V2Sn3Se10 (space group C2/m), 2D sheet, 1L nanosheet
functional: PBEsol+DMFT
Sommerfeld coefficient: 87.45 mJ/(mol K²)

Mg2Au5Ga (space group I4/mmm)
functional: r²SCAN
energy above the ground-state hull: 64 meV per atom
cohesive energy: 3.28 eV atom⁻¹
DOS at E_F: 0.26 per eV per atom
Sommerfeld parameter γ from the bare DOS at E_F: 4.96 mJ/(mol K²)
calculated density: 13.31 g/cm3
E_form (SOC): -0.369 eV atom⁻¹

HfZrFeRu (space group F-43m)
functional: r²SCAN
energy above the ground-state hull: 93 meV per atom
cohesive energy: 6.17 eV atom⁻¹
DOS at E_F: 0.36 per eV per atom
Sommerfeld parameter γ from the bare DOS at E_F: 3.40 mJ/(mol K²)
calculated density: 10.72 g/cm3
E_form (SOC): -0.420 eV atom⁻¹

WZrTi2N4 (space group Pmm2)
functional: PBEsol+DMFT
Sommerfeld coefficient: 9.704 mJ/(mol K²)

W2Ir3Co3 (space group P-6m2), -1.5% biaxial strain in the (11-20) plane
functional: PBEsol+DMFT
Sommerfeld coefficient: 22.976 mJ/(mol K²)

CaFeRhGe2 (space group I-4m2)
functional: r²SCAN
energy above the ground-state hull: 53 meV per atom
cohesive energy: 4.55 eV atom⁻¹
DOS at E_F: 0.37 per eV per atom
Sommerfeld parameter γ from the bare DOS at E_F: 4.30 mJ/(mol K²)
calculated density: 6.53 g/cm3

Mn3IrGe (space group P2_13)
functional: r²SCAN
energy above the ground-state hull: 0.0 meV per atom
cohesive energy: 4.47 eV atom⁻¹
DOS at E_F: 0.47 per eV per atom
Sommerfeld parameter γ from the bare DOS at E_F: 5.55 mJ/(mol K²)
calculated density: 9.76 g/cm3
E_form (SOC): -0.329 eV atom⁻¹

RhPdZn6 (space group Fmmm)
functional: r²SCAN
energy above the ground-state hull: 90 meV per atom
cohesive energy: 2.59 eV atom⁻¹
DOS at E_F: 0.31 per eV per atom
Sommerfeld parameter γ from the bare DOS at E_F: 5.92 mJ/(mol K²)
calculated density: 9.00 g/cm3

BaMn2O3 (space group Immm)
functional: r2SCAN+U
C_v(50 K): 27.0 J/(mol K)
C_v(100 K): 67.8 J/(mol K)
C_v(200 K): 112.2 J/(mol K)
C_v(298 K): 129.6 J/(mol K)
C_v(600 K): 144.0 J/(mol K)
C_v(1000 K): 147.6 J/(mol K)

NaH (space group Fm-3m)
functional: GGA-PBEsol
remark: doubtful
mean coefficient of linear thermal expansion at T = 300 K: 34.47 10⁻⁶/K
mode-averaged Grüneisen parameter at T = 300 K: 1.213
molar heat capacity at constant pressure and 300 K: 35.58 J/(mol K)
entropy at 298.15 K: 38.12 J/(mol K)
observed: linear thermal expansion coefficient 64 10⁻⁶/K (300 to 673 K), heat capacity 36.4 J/(mol K) (298.15 K, evaluated compilation), standard entropy 40 J/(mol K) (298.15 K, evaluated compilation)

SrScPt2Ga4 (space group Amm2)
functional: r²SCAN
energy above the ground-state hull: 108 meV per atom
cohesive energy: 4.37 eV atom⁻¹
DOS at E_F: 0.49 per eV per atom
Sommerfeld parameter γ from the bare DOS at E_F: 9.28 mJ/(mol K²)
calculated density: 8.93 g/cm3
E_form (SOC): -0.790 eV atom⁻¹

SrCaCr2O8 (space group I-4m2)
functional: r²SCAN
vibrational entropy S_vib at T = 50 K: 22 J/(mol K)
vibrational entropy S_vib at T = 100 K: 76 J/(mol K)
vibrational entropy S_vib at T = 200 K: 178 J/(mol K)
vibrational entropy S_vib at T = 298 K: 258 J/(mol K)
vibrational entropy S_vib at T = 600 K: 431 J/(mol K)
vibrational entropy S_vib at T = 1000 K: 574 J/(mol K)

C12H8FeMoN2O4 (space group P2_1/m)
functional: r2SCAN+rVV10
C_v(50 K): 59 J/(mol K)
C_v(100 K): 123 J/(mol K)
C_v(200 K): 218 J/(mol K)
C_v(298 K): 297 J/(mol K)
C_v(600 K): 470 J/(mol K)
C_v(1000 K): 574 J/(mol K)

Y3AlO6 (space group Cmc2_1)
functional: r2SCAN, harmonic
S_vib(298 K, r2SCAN): 181 J/(mol K)
r2SCAN frequency of the highest-lying Γ phonon before the LO-TO correction: 757 1/cm
r²SCAN minimum phonon frequency (negative if imaginary, otherwise set to 0): 0 1/cm
frequency of the lowest-lying optic mode at the Brillouin-zone centre (r²SCAN, imaginary taken as negative): 100 1/cm
mode-averaged phonon frequency ω_avg from the r2SCAN meta-GGA: 366 1/cm
r2SCAN zero-point vibrational energy: 68.0 meV per atom

Sr3LaAu4 (space group Im-3m)
functional: r²SCAN
energy above the ground-state hull: 61 meV per atom
cohesive energy: 3.66 eV atom⁻¹
DOS at E_F: 0.71 per eV per atom
Sommerfeld parameter γ from the bare DOS at E_F: 13.44 mJ/(mol K²)
calculated density: 9.09 g/cm3
E_form (SOC): -0.784 eV atom⁻¹

K2Mg(H2P2O7)2·2H2O (space group P-1)
functional: r²SCAN
vibrational entropy S_vib at T = 50 K: 50 J/(mol K)
vibrational entropy S_vib at T = 100 K: 146 J/(mol K)
vibrational entropy S_vib at T = 200 K: 322 J/(mol K)
vibrational entropy S_vib at T = 298 K: 471 J/(mol K)
vibrational entropy S_vib at T = 600 K: 825 J/(mol K)
vibrational entropy S_vib at T = 1000 K: 1147 J/(mol K)